Simulation summary

1. Bi1 Cu1 La2 S5 (No. 62): DFT-r2SCAN shear modulus 35 GPa, Young's modulus 91 GPa
2. Y2ScZnC (P4/mmm): DFT-r2SCAN energy above hull 39 meV/atom, cohesive energy 4.68 eV/atom, density 4.63 g/cm³
3. amorphous As29Ge26S28.4Se16.6: r2SCAN+D3 (remark: a learned potential made the glass) formation energy -0.098 eV/atom
4. B3 Co1 Mn1 (No. 63): DFT-r2SCAN net moment 0.0 μB per atom
5. Cr1 Pt6 Zr1 (No. 123): DFT-r2SCAN computed band gap 0.0 eV
6. F1 La1 Mo1 O4 (No. 14): DFT-r2SCAN mean electron mass 4.30 electron masses
7. As4 Pd3 Sn1 Sr2 (No. 115): DFT-HSE06 computed band gap 0.0 eV
8. ordered RbNaSe0.5S0.5 (No. 99): r2SCAN with spin–orbit coupling valence spin splitting 0.00 meV, conduction spin splitting 0.00 meV
9. F5 V1 (No. 85), under an applied pressure of 3 GPa: GW (G₀W₀@PBEsol) computed band gap 7.2 eV
10. Ag1 Au1 Si1 Te4 Zn1 (No. 82): r2SCAN+D3(BJ) (remark: doubtful: it includes the strain energy of another functional's geometry) energy of formation -0.1 eV per atom
11. Ir1 Ni2 Ta1 (No. 123): DFT-r2SCAN mean interband ε2 from 800 to 2500 nm 29
12. Ca3 In1 Mg1 (No. 63): DFT-r2SCAN field gradient Vzz (Mg) -0.33 ×10²¹ V/m², field gradient's asymmetry (Mg) 0.02, quadrupole coupling size (Mg) 1.57 MHz, highest NQR line (Mg) 0.471 MHz, field gradient Vzz (In) 2.19 ×10²¹ V/m², field gradient's asymmetry (In) 0.04
13. Ag1 I1 O3 (No. 29): DFT-HSE06 energy of formation -0.2 eV per atom [experiment: formation enthalpy -171.1 kJ/mol (298 K)]
14. Cr2 F8 Mn1 (No. 121): r2SCAN+U other spins edge below the valence band top 1.98 eV, other spins edge above the conduction band bottom 1.28 eV
15. Cu3 S3 Te1 V1 (No. 160): r2SCAN with spin–orbit coupling (remark: The undoped crystal's own electrons and holes change the coefficient by 10 μV/K or more up to 10¹⁸ per cm³ at 900 K, and the second set's often at heavier doping and lower temperature too. Those values hang on the gap, and on giving electrons and holes the same relaxation time. r2SCAN usually makes a gap too narrow. HSE06 gives these bands a gap of 1.56 eV) undoped conductivity over relaxation time (a, 600 K) 0.0017 ×10¹⁸ per Ω m s, undoped conductivity over relaxation time (a, 900 K) 0.058 ×10¹⁸ per Ω m s, undoped conductivity over relaxation time (c, 600 K) 0.0019 ×10¹⁸ per Ω m s, undoped conductivity over relaxation time (c, 900 K) 0.060 ×10¹⁸ per Ω m s
16. Ba1 Bi2 Zr1 (No. 166): r2SCAN+rVV10 states at Fermi level with spin-orbit coupling 0.26 per eV per atom
17. A15 Ta3Au: DFT-r2SCAN volume 18 Å³ per atom [experiment: volume 17.78 Å³/atom (diffraction)]
18. Sc1 Se3 Y1(101) surface (No. 62): r2SCAN+rVV10 surface energy 0.8 J/m²
19. ZnZr on an a-ZrO2 substrate: r2SCAN with HSE06 band edges (remark: a learned potential made the glass; doubtful) hole barrier 4.121 eV
20. Al1 Lu1 O6 Y2 (No. 148), point defect v_Y⁰, calculated in a cell of 30 atoms: r2SCAN+D3(BJ)-ATM net spin moment of the cell 3 μB, largest spin moment on one atom 0.547 μB
21. ordered W0.75Mo0.25C(100) surface (No. 44), 7.2 Å thick film: DFT-HSE06 (remark: doubtful: it includes the strain energy of another functional's geometry) surface energy 4.1 J/m²
22. Ac1 Ba2 F8 Tl1 (No. 119): DFT-r2SCAN mean electron mass 1.50 electron masses
23. Hf3Te2 (001) on an aluminum niobate (001) substrate: r2SCAN+rVV10 (remark: this method failed a lab check: work of separation) work of separation 0.328 J/m²
24. hexagonal TaB2, [0001] axis strained uniaxially by -1.5%: WC density of states within about 0.2 eV of the Fermi level 0.323 states/eV per atom, mean Fermi velocity 8.885 10⁵ m/s